First-principles data

- WN2 [P-6m2]: r2SCAN+SOC atomic volume 10 Å^3/atom [observed: WN2 (R-3m): volume = 13.18 Å³/atom (diffraction)]
- CuClF2 [P-1]: r2SCAN+rVV10 hole effective mass at 5° from the a axis 1.1 m_e, effective hole mass at 5 degrees from the direction perpendicular to the a–c plane 2.0 m_e
- V4Mo3Ru [P4/mmm]: r²SCAN absorption cross section per particle volume (C_abs/V) for a small sphere immersed in water, 400 to 700 nm 9.1 μm²/μm³, absorption cross section per particle volume (C_abs/V) for a small sphere immersed in water, 700 to 1350 nm 3.6 μm²/μm³
- CdS(0001) with a Hf overlayer: r²SCAN interface energy E_int -1.17 J m⁻²
- Zr2N2Te [P-3m1], uniaxial strain ∥ [11-20]: +1.5%, transverse dimensions constant: GGA-PBEsol near-Fermi-level density of states (DOS, window half-width ≈ 0.2 eV) 0.141 states/eV per atom, ΔE vs. the undeformed cell 2.661 meV/atom, stress along the uniaxial loading direction (positive for tension) 3.504 GPa
- Y2HfRh2 [P4/mbm]: r²SCAN unscreened Drude plasma energy 3.14 eV, lowest of the three principal unscreened plasma energies 2.78 eV, lowest plasmon energy 10.36 eV, solar energy absorption of an opaque layer 41 %, luminous transmittance of a 10 nm thick film 21 %, spectral extent of optical hyperbolicity 0.00 eV
- lutetium oxybromide [P4/nmm], valence-band holes: HSE06 + SOC thermoelectric power (TEP) at 900 K with doping of 1e+18 per cubic centimetre 742 uV/K, thermoelectric power (TEP) at 900 K with doping of 1e+19 per cubic centimetre 544 uV/K, thermoelectric power (TEP) at 900 K with doping of 1e+20 per cubic centimetre 349 uV/K, thermoelectric power (TEP) at 900 K with doping of 1e+21 per cubic centimetre 168 uV/K
- CdGa4Sb4Se [R3m], at a temperature of 600 K: r2SCAN+rVV10 a-axis lattice thermal conductivity of a single 100 nm grain 3.4 W/mK, κ_L along b in a single 100 nm grain 3.4 W/mK, intragrain lattice thermal conductivity along c for a grain size of 100 nm 1.6 W/mK
- MgPd6Sn [P4/mmm]: r²SCAN (remark: metallic, and in good metals electrons carry most of the heat) B/G 3.67, longitudinal elastic wave velocity (v_l) 4.51 km s⁻¹, transverse acoustic velocity 2.02 km s⁻¹, mean sound velocity v_m 2.28 km s⁻¹, Debye temperature 271 K, minimum lattice contribution to the thermal conductivity 0.76 W/mK
- Ca5Ga6O14 [Cmc21], at 300 K: r²SCAN frequency below which phonons contribute 50% of κ_L in 100 nm grains 61 cm-1, frequency below which phonons contribute 90% of κ_L in 100 nm grains 220 cm-1
- TlPbYCl6 [P-31c]: HSE06 calculated min. direct gap 4.98 eV, calculated electronic band gap E_g with SOC included 4.22 eV, calculated minimum vertical band gap in the presence of SOC 4.24 eV
- magnesium orthosilicate [Cmc21], P_Si: DD-RSH-CAM charge-state transition level (+1/-1) referenced to the VBM 5.94 eV, charge-state transition level (+1/-1) under the CBM 2.76 eV
- Ca2AuO2Br [R-3m]: LDA CBM effective mass 0.56 m_e
- BiMnVO5 [P-1]: r2SCAN+U convex hull distance ΔE_hull 34 meV/atom, ρ 5.97 g/cm^3, ΔE_f with SOC -1.987 eV per atom
- BaCu3S3 [R-3]: r²SCAN ε″ (interband, 0.5 eV) 17, ε″ (interband, 0.75 eV) 6.1, ε″ (interband, 1 eV) 2.1, ε″ (interband, 1.25 eV) 0.29, ε″ (interband, 1.5 eV) 0.17, ε″ (interband, 2 eV) 0.91
- SnGe2Se6 [C2/c]: r2SCAN+rVV10 zz component of the Sn electric-field-gradient tensor in its principal axis system -4.17 ×10²¹ V/m², EFG asymmetry (Sn) 0.57, zz component of the Ge electric-field-gradient tensor in its principal axis system -2.69 ×10²¹ V/m², EFG asymmetry (Ge) 0.91, Ge quadrupolar coupling magnitude 12.8 MHz, position of the highest-frequency peak in the germanium NQR spectrum 1.98 MHz
- TiTa4Mo5 [P4/mmm]: r²SCAN bulk modulus K 227 GPa
- TlAgNpSe3 [Cmcm]: r2SCAN+rVV10 zz component of the Tl electric-field-gradient tensor in its principal axis system 3.43 ×10²¹ V/m², EFG asymmetry (Tl) 0.90, zz component of the Ag electric-field-gradient tensor in its principal axis system -4.21 ×10²¹ V/m², EFG asymmetry (Ag) 0.00
- CuInO3 [R3m], Cl_O (site 3 of 3), substitution level 1/21: GGA-PBEsol near-Fermi-level density of states (DOS, window half-width ≈ 0.4 eV) 0.463 states/eV per atom
- RbKBe2Cl6 [C2/c]: r2SCAN+rVV10 zz component of the Rb electric-field-gradient tensor in its principal axis system -1.99 ×10²¹ V/m², EFG asymmetry (Rb) 0.76, Rb quadrupolar coupling magnitude 6.41 MHz, position of the highest-frequency peak in the rubidium NQR spectrum 3.50 MHz, zz component of the K electric-field-gradient tensor in its principal axis system 0.90 ×10²¹ V/m², EFG asymmetry (K) 0.80
- Ag2GeTe3 [Imm2]: r2SCAN+rVV10 solar energy absorption of an opaque layer 68 %, luminous transmittance of a 10 nm thick film 55 %, spectral extent of optical hyperbolicity 0.00 eV, ⟨ε_2^inter⟩ (800–2500 nm) 8.0
- beta-silver gallium oxide, biaxially strained by -0.5% in the (100) plane: GGA-PBEsol (remark: doubtful: the gap is so narrow that the bands may be inverted) m_h* (harmonic average over directions) 6.105 m_e
- ZnCdSe (Zn fraction 0.5625)/MgSSe (Se fraction 0.625) heterojunction on a (001) Zn0.625Cd0.375Se substrate: HSE06 + SOC CBO (MgS0.375Se0.625 − Zn0.5625Cd0.4375Se) 0.931 eV, VBO (Zn0.5625Cd0.4375Se − MgS0.375Se0.625) 1.01 eV, calculated bandgap of Zn0.5625Cd0.4375Se 1.80 eV, calculated bandgap of MgS0.375Se0.625 3.74 eV
- YbNiIn2 [Cmcm]: r²SCAN real permittivity ε′ at 633 nm 2.4, imaginary part of the relative permittivity at 633 nm 18
- bismuth scandate [P21/c]: r²SCAN rms atomic displacement of bismuth per Cartesian direction at 298 K 0.087 Å, rms atomic displacement of scandium per Cartesian direction at 298 K 0.077 Å, rms atomic displacement of oxygen per Cartesian direction at 298 K 0.094 Å
- MnNiPtIn [F-43m]: r²SCAN absorption cross section per particle volume (C_abs/V) for a small sphere immersed in water, 400 to 700 nm 23 μm²/μm³, absorption cross section per particle volume (C_abs/V) for a small sphere immersed in water, 700 to 1350 nm 7.9 μm²/μm³
- Sc2Te [Pnma], at a temperature of 600 K: r²SCAN cubic anharmonicity of the forces at classical thermal amplitudes as a percentage of the harmonic term 25, Γ_4ph as a percentage of Γ_total for heat-carrying phonons 9, tunnelling contribution as a percentage of thermal conductivity 22
- C3H6MoN2O6 [P21/m], 3 GPa: DD-RSH-CAM calculated energy band gap 5.6 eV
- Cu2MgV2O8 [P21/c]: r²SCAN convex hull distance ΔE_hull 2 meV/atom, cohesive energy of the solid 5.29 eV per atom, ρ 4.12 g/cm^3
- Ba2BiO4 [C2]: r²SCAN second-order elastic constant C44 55.0 GPa, second-order elastic constant C55 40.4 GPa, second-order elastic constant C66 40.3 GPa, second-order elastic constant C15 4.4 GPa, second-order elastic constant C25 -3.0 GPa, second-order elastic constant C35 2.5 GPa
- Sc2MnIn [P4/mmm]: r²SCAN zz component of the Sc electric-field-gradient tensor in its principal axis system 0.07 ×10²¹ V/m², EFG asymmetry (Sc) 0.00, Sc quadrupolar coupling magnitude 0.378 MHz, position of the highest-frequency peak in the scandium NQR spectrum 0.081 MHz, zz component of the Mn electric-field-gradient tensor in its principal axis system 3.04 ×10²¹ V/m², EFG asymmetry (Mn) 0.00
- InGa3As3Sb [R3m]: MACE-MPA-0 (machine-learned potential) enthalpy of formation -0.2 eV per atom